Ni2ZrHfSi4 (P4mm) / DFT (PBEsol) / electronic density of states near the Fermi level (within about 0.4 eV) 0.608 states/eV per atom
niobium monoxide (Pm-3m), W atom occupying a Nb lattice site, 4.17% W / DFT-LDA / electronic density of states near the Fermi level (within about 0.4 eV) 0.460 states/eV per atom
NbZr3Si4C8 (Pm) / DFT (PBEsol) / electronic density of states near the Fermi level (within about 0.4 eV) 0.219 states/eV per atom
AuNiBa6 (P-31c) / DFT (PBEsol) / electronic density of states near the Fermi level (within about 0.4 eV) 0.920 states/eV per atom / Voigt–Reuss–Hill shear modulus 8.30 GPa / Young's modulus (Voigt–Reuss–Hill average) 20.79 GPa / C11 24.68 GPa / C12 8.39 GPa / C13 7.85 GPa
pyrochlore Ru2Lu2O7 / r2SCAN meta-GGA / electronic density of states near the Fermi level (within about 0.4 eV) 0.223 states/eV per atom / spin polarization near the Fermi level -95.14 % / largest on-site spin moment 1.612 μB
AuSrO2 (R-3m) / HSE06 hybrid DFT / electronic density of states near the Fermi level (within about 0.4 eV) 1.069 states/eV per atom
Ir6CrTi (P-6m2), neutral C interstitial, 24-atom cell / r2SCAN+rVV10 (remark: doubtful: a missing or small moment may come from starting with too little spin, or none) / electronic density of states near the Fermi level (within about 0.4 eV) 0.579 states/eV per atom
ZrYBa2O6 (C2/m), neutral vacant O site (5-fold site), 30-atom cell / HSE06 hybrid DFT / electronic density of states near the Fermi level (within about 0.4 eV) 0.528 states/eV per atom
In3NiAg12 (P4/mmm), +2.4% uniaxial strain along [001], other dimensions held / DFT (PBEsol) / electronic density of states near the Fermi level (within about 0.4 eV) 0.367 states/eV per atom / elastic strain energy 3.795 meV/atom / uniaxial stress (tension positive) 3.026 GPa
A15 triniobium aluminide, Ta atom occupying a Nb lattice site, 1 in 24 / BEEF-vdW / electronic density of states near the Fermi level (within about 0.4 eV) 1.260 states/eV per atom
TiCe3Sb5 (P6_3/mcm) / r2SCAN meta-GGA / electronic density of states near the Fermi level (within about 0.4 eV) 0.719 states/eV per atom / spin polarization near the Fermi level 56.18 % / largest on-site spin moment 0.968 μB; vs measured: ordered moment = 2.15 μB (for Ce, the greatest amplitude in two coexisting magnetic phases, at 1.5 K, by neutron diffraction, on a powder)
TiZr4Hf2N7 (Cm), neutral vacant Zr site (site 4 of 4), 42-atom cell / HSEsol / electronic density of states near the Fermi level (within about 0.4 eV) 0.265 states/eV per atom
Mn6LuSe8 (Fm-3m), +2% uniaxial strain along [111], other dimensions held / HSE06 hybrid DFT (remark: not the ground state) / electronic density of states near the Fermi level (within about 0.4 eV) 0.133 states/eV per atom / spin polarization near the Fermi level 92.52 % / largest on-site spin moment 4.478 μB
Al2CuPt2Ru (P-4m2), neutral vacant Ru site, 24-atom cell / HSE06 hybrid DFT / electronic density of states near the Fermi level (within about 0.4 eV) 0.465 states/eV per atom
Zr3Ti3NbN7 (Cm) / DFT (PBEsol) / electronic density of states near the Fermi level (within about 0.4 eV) 0.386 states/eV per atom
RuV3Nb2 (Cmmm) / DFT (PBEsol) / electronic density of states near the Fermi level (within about 0.4 eV) 0.957 states/eV per atom / mixing energy relative to Nb5Ru and V5Ru in the Cmmm structure 54.91 meV/atom
SnHf3Se7Te (P3m1) / rev-vdW-DF2 / electronic density of states near the Fermi level (within about 0.4 eV) 0.224 states/eV per atom
vanadium disulfide (P-3m1) / vdW-DF-cx / electronic density of states near the Fermi level (within about 0.4 eV) 0.610 states/eV per atom
GaY3N (R-3m) / r2SCAN+rVV10 / electronic density of states near the Fermi level (within about 0.4 eV) 0.360 states/eV per atom
WNb2MoSe8 (Pmm2) / PBEsol+SOC / electronic density of states near the Fermi level (within about 0.4 eV) 0.529 states/eV per atom
V3Nb2HfN6 (P3m1), Sb atom occupying a Nb lattice site (site 2 of 2), 1 in 8 / DFT (PBEsol) / electronic density of states near the Fermi level (within about 0.4 eV) 0.411 states/eV per atom
Ga2PdLaSi (Imm2) / vdW-DF-C09 / electronic density of states near the Fermi level (within about 0.4 eV) 0.284 states/eV per atom
Hf3Zr2VN6 (P3m1) / DFT (PBEsol) / electronic density of states near the Fermi level (within about 0.4 eV) 0.406 states/eV per atom / Voigt–Reuss–Hill shear modulus 146.8 GPa / Young's modulus (Voigt–Reuss–Hill average) 373.8 GPa / C11 503.5 GPa / C12 158.2 GPa / C13 148.1 GPa
Ni3Sn-type InTi3, Ga atom occupying an In lattice site, 1 in 6 / r2SCAN+D3(BJ) / electronic density of states near the Fermi level (within about 0.4 eV) 1.072 states/eV per atom
Co4LaB4 (P4_2/n) / DFT (PBEsol) / electronic density of states near the Fermi level (within about 0.4 eV) 0.547 states/eV per atom
BiPt6Mg (P4/mmm), Ag atom occupying a Pt lattice site (next to 4 Mg and 8 Pt), 1 in 24 / r2SCAN meta-GGA / electronic density of states near the Fermi level (within about 0.4 eV) 0.450 states/eV per atom
Ti2WMoSi2Ge6 (C2) / r2SCAN meta-GGA / electronic density of states near the Fermi level (within about 0.4 eV) 0.381 states/eV per atom / maximum phonon frequency at Γ (simulation cell) 360.6 cm⁻¹ / mixing energy relative to WTiSiGe3 and MoTiSiGe3 in the C2 structure -0.226 meV/atom
Ti2HfN2 (C2/m) / r2SCAN meta-GGA / electronic density of states near the Fermi level (within about 0.4 eV) 0.380 states/eV per atom
HfCsTe2 (R3m) / BEEF-vdW / electronic density of states near the Fermi level (within about 0.4 eV) 0.531 states/eV per atom
Au4V (C2/m) / r2SCAN meta-GGA / electronic density of states near the Fermi level (within about 0.4 eV) 0.450 states/eV per atom / largest on-site spin moment 2.444 μB; vs measured: Au4V (I4/m): ordered moment = 1 μB (for V, pulsed-field magnetization)
Bi2In2Sr2As (C2/m), Pb atom occupying a Bi lattice site, 1 in 8 / r2SCAN meta-GGA / electronic density of states near the Fermi level (within about 0.4 eV) 0.307 states/eV per atom
MoCrP2 (P-3m1), 1 + 1 superlattice / vdW-DF2 / electronic density of states near the Fermi level (within about 0.4 eV) 0.567 states/eV per atom